Sc9HfZr2 [P4/mmm, no. 123] by r2SCAN meta-GGA -> magnetization M 0.00 μ_B/atom
ZrB12 [Fm-3m] by r2SCAN meta-GGA -> magnetization M 0.00 μ_B/atom
KIn2PuCl6 [R3, no. 146] by r2SCAN+rVV10 -> magnetization M 0.00 μ_B/atom
PaMo3O10 [P6mm, no. 183] by r2SCAN+U -> magnetization M 0.21 μ_B/atom
half-Heusler ScNiSb by HSE06 hybrid DFT -> magnetization M 0.00 μ_B/atom
Eu2GeRuO8 [P1, no. 1] by r2SCAN meta-GGA -> magnetization M 1.17 μ_B/atom
Li3EuMnN3 [R-3, no. 148] by r2SCAN meta-GGA -> magnetization M 0.88 μ_B/atom
PdNi2Tl [P4/mmm, no. 123] by DFT (PBEsol) -> magnetization M 0.15 μ_B/atom
LiCoF4 [P21/c, no. 14] by r2SCAN+U -> magnetization M 0.00 μ_B/atom
HfTa2VO8 [C222, no. 21], at 9 GPa by HSE06 hybrid DFT -> magnetization M 0.24 μ_B/atom
Ti2OSe2 [P-3m1, no. 164] by r2SCAN+rVV10 (remark: the magnetic order is undecided) -> magnetization M 0.00 μ_B/atom
CoGa2Se4 [I-42m, no. 121], -0.75% biaxial strain parallel to (001) by HISS -> magnetization M 0.00 μ_B/atom
CsPt8Si8 [P-1, no. 2] by r2SCAN meta-GGA -> magnetization M 0.00 μ_B/atom
YTiRuO6 [C2/m] by HSE06 hybrid DFT -> magnetization M 0.00 μ_B/atom
Sr5GeSb2 [Pnma] by r2SCAN+rVV10 -> magnetization M 0.00 μ_B/atom
MnGe [P63/mmc, no. 194] by r2SCAN meta-GGA -> magnetization M 1.53 μ_B/atom [experiment: MnGe (cubic B20 (FeSi type), P213): saturation moment per atom = 1 μB (ceramic, high-field magnetisation)]
CaNiPtO4 [Imma, no. 74] by r2SCAN+U -> magnetization M 0.00 μ_B/atom
Sr2Pd3Sb4 [I4/mmm] by r2SCAN meta-GGA -> magnetization M 0.00 μ_B/atom
BeZnP4 [P43, no. 78] by r2SCAN meta-GGA -> magnetization M 0.00 μ_B/atom
Mn2CrTe6 [P-31m] by r2SCAN+rVV10 -> magnetization M 0.00 μ_B/atom
Li2GdSiN3 [C2/m, no. 12] by r2SCAN meta-GGA -> magnetization M 0.00 μ_B/atom
CuSc2B4O10 [P21/c, no. 14] by r2SCAN+U -> magnetization M 0.00 μ_B/atom
Ba3ZnW2O9 [C2, no. 5] by r2SCAN+U -> magnetization M 0.00 μ_B/atom
FeAl [Imma], +1% biaxial strain in the (001) plane by HSE06 hybrid DFT (remark: doubtful: it relaxed to a cell whose proportions differ from the given one's by over 8%) -> magnetization M 1.27 μ_B/atom